Computed values

[DFT (r2SCAN)] (110)-oriented YFe4Al8 surface (I4/mmm), 2 Al termination above 2 Al and 2 Fe: workfunction = 4.06 eV
[r2SCAN+rVV10] (100)-oriented LiCa5BiS2F10 surface (I4mm): surface energy per unit area = 0.75 J m⁻²
[DFT (r2SCAN)] V2Fe4Al3 (P-3m1): magnetic moment per atom = 0.00 μ_B/atom
[DFT (PBEsol)] UCdO4 (R-3m): theoretical direct band gap = 2.196 eV
[r2SCAN, with independent particles] B2 FeSi: film k at 193 nm = 1.89, real part of the film's complex refractive index at 193 nm = 3.32, absorber thickness for OD = 3 at λ = 193 nm = 52 nm
[DFT (r2SCAN)] Mg2SnS4 (Pnma): cell volume per atom = 21.9 Å^3/atom
[DFT (r2SCAN)] TiCrGaC (P6_3mc): density of states at the Fermi level = 0.35 per eV per atom
[DFT (r2SCAN)] Sc2Co17C2 (C2/m): Sc 3d projected DOS at the Fermi level (states/eV per Sc atom) = 0.55, Co 3d projected DOS at the Fermi level (states/eV per Co atom) = 0.86, C 2p projected DOS at the Fermi level (states/eV per C atom) = 0.26
[r2SCAN + spin-orbit coupling] AgCuS (Pnma): spin-splitting energy ΔE (VB) = 0.00 meV, spin-splitting parameter α of the valence band = 0.00 eV Å, conduction-band spin splitting = 0.00 meV, conduction-band spin-splitting constant α = 0.00 eV Å
[DFT (r2SCAN)] MnFeRuAl (F-43m): bulk modulus = 154 GPa
[r2SCAN+rVV10] Cd2TeS (I-42d): minimum cadmium–sulfur bond distance d_min = 2.55 angstrom, minimum cadmium–tellurium bond distance d_min = 2.81 angstrom
[hybrid DFT (HSE06)] MoSeS (P-3m1): theoretical E_gap = 1.31 eV; vs experiment: MoSeS (Janus 1H monolayer, P3m1): optical gap = 1.75 eV (monolayer, 77 K, photoluminescence)